ordered AlP₀.₆As₀.₄ (Imm2) (P = 1 GPa) was studied in PBEsol, where its frequency of the lowest Γ-point optical mode (negative values denote imaginary frequencies) equals 77.69 cm⁻¹, its mean κ_lat (T = 300 K) equals 35.87 W/m-K and its isotropic average of the lattice thermal conductivity tensor at 300 K in the absence of isotopic disorder equals 35.87 W/m-K. Within r2SCAN, the (110) surface of PdPt4 (I4/m) is found to have a specific surface energy of 2.0 J/m². Cu₃AsTe₄ (I4̄2m) was studied in HSE06, where its HSE06 bulk modulus equals 53 GPa, its HSE06 shear modulus G equals 24 GPa and its E (HSE06) equals 62 GPa. Within r²SCAN+rVV10, a film of PtSi(011) on Nb₅Te₄(110) is found to have an interfacial work of separation of 0.975 J/m², a minimum distance across the interface d_min of 2.54 Å and a contact potential difference V_CPD of 0.999 eV. The Se 3d5/2 core level of Sc₂TeSe₂ (Immm) was studied in HSE06, where its binding energy relative to the valence band maximum equals 52.74 eV. Within r²SCAN+rVV10, C₁₈H₁₆S₂ (P1̄) is found to have an energy spacing of the two uppermost valence bands of 1.60 eV. P-type carriers in SnInSbSe (R3m) was studied in r²SCAN + SOC (remark: The undoped crystal's own electrons and holes change the coefficient by 10 μV/K or more up to 10²⁰ per cm³ at 300 K, up to 10²⁰ at 600 K and up to 10²¹ at 900 K, and the second set's often at heavier doping and lower temperature too. Those values hang on the overlap, and on giving electrons and holes the same relaxation time. r2SCAN can close a real gap. HSE06 gives these bands no gap), where its maximum power factor divided by relaxation time at 300 K equals 4.3 ×10¹⁰ W/(m K² s), its maximum power factor divided by relaxation time at 600 K equals 13 ×10¹⁰ W/(m K² s) and its maximum power factor divided by relaxation time at 900 K equals 22 ×10¹⁰ W/(m K² s). Within r²SCAN + SOC, ZrCaN₂ (R3̄m) (remark: The undoped crystal's own electrons and holes change the coefficient by 10 μV/K or more up to 10¹⁸ per cm³ at 900 K, and the second set's often at heavier doping and lower temperature too. Those values hang on the gap, and on giving electrons and holes the same relaxation time. r2SCAN usually makes a gap too narrow. HSE06 gives these bands a gap of 1.38 eV) is found to have a thermoelectric power of the undoped crystal at 600 K with density-of-states scattering of -241 μV K⁻¹ and a thermoelectric power of the undoped crystal at 900 K with density-of-states scattering of -230 μV K⁻¹. SnAg₂AsSe₄ (P1) was studied in r2SCAN, where its B0 equals 37 GPa. Within r2SCAN, MgAlF₅·2H₂O (Imma) is found to have a b-axis hole effective mass of 3.8 mₑ, an effective mass of holes in the c direction of 23 mₑ and a hole effective mass along [100] of 34 mₑ. Within r²SCAN+U, Ni₄MgO₈ (R3̄m) is found to have a me* in the ab plane of 1.4 mₑ and an effective electron mass in the c direction of 1.6 mₑ. NaErCl4 (P2/c) was studied in r²SCAN and r²SCAN+rVV10, where its total (electronic + ionic) dielectric constant equals 6. Within optB88-vdW, CoVGe₂ (P4/nmm) ((001) plane strained biaxially by -1%) is found to have a D(E) averaged from about 0.2 eV below to about 0.2 eV above EF of 0.806 states/eV per atom, a strain energy per atom of 2.367 meV atom⁻¹ and an average in-plane stress (σxx + σyy)/2 (tensile > 0) of -2.732 GPa. Within r2SCAN, Ni₂IrTa (P4/mmm) (in the unit cell of TaCoNi₂) is found to have a B0 of 413 GPa. Within r²SCAN + SOC, ordered Sb₂Se₁.₅S₁.₅ (P2₁/m) is found to have a r²SCAN energy gap with spin-orbit interaction of 1.14 eV. Measurements on Sb2Se1.5S1.5 (alloy, Pnma) find a band gap of 1.33 eV (nanostructure, optical absorption). C17H12Br2N4O2S (P-1) was studied in r²SCAN+rVV10, where its carbon 2p occupation number per atom equals 2.7, its carbon 2p band centre (filled states only, valence band top at zero) equals -4.83 eV, its hydrogen 1s occupation number per atom equals 0.7, its hydrogen 1s band centre (filled states only, valence band top at zero) equals -5.59 eV, its oxygen 2p occupation number per atom equals 4.7 and its oxygen 2p band centre (filled states only, valence band top at zero) equals -3.59 eV. ZnCuCoSr (R3m) was studied in vdW-DF-cx, where its D(E) averaged from about 0.2 eV below to about 0.2 eV above EF equals 0.923 states/eV per atom, its average Fermi velocity equals 2.470 10⁵ m/s, its spin polarization P close to the Fermi level equals -32.36 % and its maximum site-projected spin moment equals 0.569 Bohr magnetons. Within r2SCAN, Ta₈C₅ (P6₃mc) is found to have a ΔEf of -0.6 eV atom⁻¹. Within r²SCAN+rVV10, a film of ErSb(100) on Sr₂Ge(001) is found to have a minimum distance across the interface d_min of 3.01 Å and an interfacial dipole energy of 1.61 eV. BiCu₂Rb₄As (Amm2) was studied in r²SCAN+rVV10, where its effective mass of holes in the c direction equals 0.78 mₑ, its hole effective mass along [100] equals 0.85 mₑ and its b-axis hole effective mass equals 21 mₑ. Within PET-OMAD-S (machine-learned potential), Ag₂MgSiS₄ (P4̄2m) is found to have a frequency of the lowest Γ-point optical mode (negative values denote imaginary frequencies) of 42.10 cm⁻¹, a mean κ_lat (T = 300 K) of 1.506 W/m-K, a κL perpendicular to c at 300 K of 1.644 W/m-K, a κph ∥ c at 300 K of 1.231 W/m-K and an isotropic average of the lattice thermal conductivity tensor at 300 K in the absence of isotopic disorder of 1.514 W/m-K. Within r²SCAN+D4, Au2GaBS4 (I-4) is found to have a ΔEf of -0.4 eV atom⁻¹. NdTeO₃Br (P4/nmm) was studied in r²SCAN+rVV10 (remark: 4f levels left out), where its band gap pressure coefficient equals -23.6 meV/GPa, its calculated bandgap volume deformation potential αV equals 0.99 eV and its bulk modulus equals 42.1 GPa. PdLi (P6̄m2) was studied in r2SCAN, where its absorption cross section per unit volume of a small sphere in water from 400 to 700 nm equals 22 μm²/μm³ and its absorption cross section per unit volume of a small sphere in water from 700 to 1350 nm equals 4.0 μm²/μm³.